formula	space group	case	method	remark	result	lab value
NbPt	P6<sub>3</sub>/mmc	-	r²SCAN+SOC	-	E<sub>f</sub> -0.24 eV/atom	-
K2VO2(AsO4)	C2	-	r2SCAN meta-GGA	-	D<sub>calc</sub> 2.99 g/cm^3; cohesive energy 4.73 eV/atom	-
TiCd	P4/nmm	(001) biaxial strain, ε = +2%	rev-vdW-DF2	-	N(E) within ~0.2 eV of E<sub>F</sub> 0.742 states/eV per atom; Fermi-surface average of v<sub>F</sub> 3.100 10⁵ m/s; direction-averaged in-plane stress σ<sub>ip</sub> (positive for tension) 2.399 GPa	-
Lu<sub>2</sub>PBr<sub>2</sub>	P-3m1	-	r²SCAN+rVV10	-	intermediate-to-maximum principal plasma frequency ratio 1	-
Hf<sub>4</sub>Sn<sub>2</sub>SiGeO<sub>16</sub>	P-4m2	uniaxial ε_[100] = -3%, ε<sub>⊥</sub> = 0	DFT (PBEsol)	doubtful: the cells may differ in a second way, such as a distortion that only some of them made, so their differences needn't come from the stated change	strain energy 10.56 meV/atom; uniaxial stress (tension positive) -10.45 GPa	-
VGeSi	I4mm	-	DFT (PBEsol)	-	E<sub>f</sub> -0.35 eV/atom	-
MgCo3B2	P6/mmm	-	r2SCAN meta-GGA	-	D<sub>calc</sub> 6.22 g/cm^3; energy relative to competing phases 16 meV/atom; cohesive energy 4.89 eV/atom; Fermi-level density of states 0.26 per eV per atom	-
hcp aluminium(0001)	P6<sub>3</sub>/mmc	9.4-Å-thick slab	DFT (PBEsol)	doubtful: it includes the strain energy of another functional's geometry	surface energy per unit area 0.95 J/m²	Al (Fm-3m): mean surface energy 1.08 J/m² (solid at melting point)
LiNbN<sub>2</sub>	Pnma	-	r2SCAN meta-GGA	-	D<sub>calc</sub> 4.50 g/cm^3; energy relative to competing phases -47 meV/atom; cohesive energy 5.54 eV/atom	-
CaTe	P63/mmc	-	DFT (PBE)	-	volume per atom 33.0 Å^3/atom	CaTe (Fm-3m): volume 31.93 Å³/atom (diffraction)
ilmenite cadmium titanium oxide	-	-	PET-OMAD-S (machine-learned potential)	-	compression modulus 163 GPa	CdTiO3 (perovskite, Pnma): bulk modulus 212 GPa (isotropic aggregate)
B2 AuZn	Pm-3m	at 10 GPa	DFT (PBEsol)	-	a-axis lattice constant 3.067 angstrom; D<sub>calc</sub> 15.10 g/cm^3; mean nearest-neighbor separation 2.656 angstrom; shortest Au–neighbor distance in the first coordination shell 2.656 angstrom; maximum first-shell Au–neighbour separation r<sub>max</sub> 2.656 angstrom; change in cell volume -5.793 %	AuZn (B2, Pm-3m) at ambient pressure: a = 3.14 Å
SrLa<sub>2</sub>Pb<sub>2</sub>As<sub>4</sub>	P-3m1	-	r²SCAN+rVV10	-	D<sub>calc</sub> 6.65 g/cm^3; energy relative to competing phases 50 meV/atom; cohesive energy 4.34 eV/atom; Fermi-level density of states 0.01 per eV per atom	-
O3-sodium chromium oxide	R-3m	-	r²SCAN+U	-	largest local moment 2.45 Bohr magnetons; magnetization 0.00 T; energetic preference for ferromagnetism over the lowest-lying alternative ordering -19 meV per magnetic atom	-
BaPt<sub>3</sub>Al<sub>4</sub>	P4/mmm	-	r2SCAN meta-GGA	-	shear modulus of elasticity 31 GPa; elastic modulus (E) 83 GPa	-
Ni<sub>2</sub>GaO<sub>4</sub>	Fd-3m	-	r²SCAN+U	-	D<sub>calc</sub> 6.00 g/cm^3; energy relative to competing phases 14 meV/atom; Fermi-level density of states 0.39 per eV per atom	-
Y2O3	R-3c	temperature: 300	r2SCAN meta-GGA	-	max. principal κ<sub>L</sub> (300 K, BTE, r2SCAN) 13.73 W m-1 K-1; κ<sub>lat</sub> along the lowest-conductivity axis (T = 300 K, BTE, r²SCAN) 12.58 W m-1 K-1; lattice thermal conductivity anisotropy ratio κ<sub>max</sub>/κ<sub>min</sub> at 300 K (BTE, r2SCAN) 1.09; isotopically pure average lattice thermal conductivity at 300 K (r2SCAN, BTE) 13.35 W m-1 K-1; mean phonon Γ/ω at 300 K (r2SCAN BTE) 1.6 %; fraction of the phonon thermal conductivity carried by interband tunneling at 300 K (r2SCAN BTE) 2 %	-
Dy<sub>3</sub>Hg<sub>3</sub>Sn<sub>2</sub>	Cmcm	-	a learned potential, quasi-harmonic to first order, on a structure that the potential relaxed and DFT didn't	-	direction-averaged linear CTE at 300 K (MLIP) 17.0 10⁻⁶/K; Grüneisen parameter γ at 300 K (MLIP) 2.10; (∂P/∂T)_V at 300 K from a machine-learned interatomic potential 3.51 MPa/K; MLIP-predicted coefficient of thermal expansion α<sub>a</sub> at 300 K 19.8 10⁻⁶/K; b-axis CTE at 300 K (ML potential) 20.2 10⁻⁶/K; thermal expansion coefficient along the c axis at 300 K from a machine-learned potential 11.0 10⁻⁶/K	-
ThPt<sub>6</sub>B<sub>2</sub>	P6/mmm	-	r2SCAN meta-GGA	-	calculated band-gap energy 0.00 eV	-
rock-salt yttrium monoantimonide	Fm-3m	-	DFT (PBEsol)	-	compression modulus 65 GPa	bulk modulus 58 GPa (synchrotron powder X-ray diffraction under pressure)
Cs<sub>2</sub>LiCrCl<sub>6</sub>	Fm-3m	-	r²SCAN+rVV10	-	D<sub>calc</sub> 3.56 g/cm^3; energy relative to competing phases 30 meV/atom; cohesive energy 3.54 eV/atom	-
beryllium carbonate	P2<sub>1</sub>3	-	r2SCAN meta-GGA	-	magnetic moment 0.00 μ_B/atom	-
rock-salt scandium mononitride	-	-	DFT (PBEsol)	-	D<sub>calc</sub> 4.396 g/cm^3; mean nearest-neighbor separation 2.233 angstrom; a-axis lattice constant 4.466 angstrom; avg. distance from Sc to its 6 NNs 2.233 angstrom	density 4.21 g/cm³ (cubic, theoretical (fully dense) density), a = 4.502 Å (rocksalt)
Ba<sub>4</sub>Pt<sub>3</sub>Au(10-10)	P-3m1	-	r2SCAN meta-GGA	-	surface energy per unit area 0.55 J/m²	-
BaCr2OS2	P4/mmm	-	r2SCAN meta-GGA	-	largest local moment 2.87 Bohr magnetons; magnetization 0.00 T; magnitude of the spin polarisation of the Fermi-level density of states 0.0 %; energetic preference for ferromagnetism over the lowest-lying alternative ordering -208 meV per magnetic atom	-
cubic Cs₂HfZrTe₆	Fm-3m, #225	-	r2SCAN meta-GGA	-	D<sub>calc</sub> 5.82 g/cm^3; cohesive energy 3.65 eV/atom; Fermi-level density of states 0.49 per eV per atom	-
GeH3Br	Cmc21	-	rev-vdW-DF2	-	E<sub>f</sub> -0.08 eV/atom	-
Ti<sub>2</sub>HfC<sub>2</sub>N	I4mm	-	DFT (PBEsol)	-	bulk resistivity × MFP, basal plane 12.68 10⁻¹⁶ Ω m²; ρλ along the c-axis 11.89 10⁻¹⁶ Ω m²; isotropic Poisson ratio (VRH) 0.198; longitudinal sound velocity v<sub>l</sub> (polycrystalline) 8.047 km/s; aggregate shear-wave velocity V<sub>S</sub> 4.937 km/s; Debye temperature (elastic) 739.6 K	-
TiCr<sub>2</sub>C<sub>2</sub>Cl<sub>2</sub>	P-3m1	-	r²SCAN+rVV10	-	largest local moment 2.33 Bohr magnetons; magnetization 0.00 T; energetic preference for ferromagnetism over the lowest-lying alternative ordering -115 meV per magnetic atom	-
CaGa<sub>2</sub>I<sub>4</sub>	Cmmm	-	r2SCAN meta-GGA	-	electronic dielectric permittivity ε<sub>el</sub> (r2SCAN meta-GGA) 6.07	-
Mg<sub>2</sub>AlC	P-3m1	-	r²SCAN+rVV10	-	D<sub>calc</sub> 2.24 g/cm^3; energy relative to competing phases 73 meV/atom; cohesive energy 3.82 eV/atom; Fermi-level density of states 0.19 per eV per atom	-
Sr<sub>2</sub>MnAlAsO<sub>3</sub>	P4/nmm	-	r2SCAN meta-GGA	-	volume per atom 15.2 Å^3/atom	-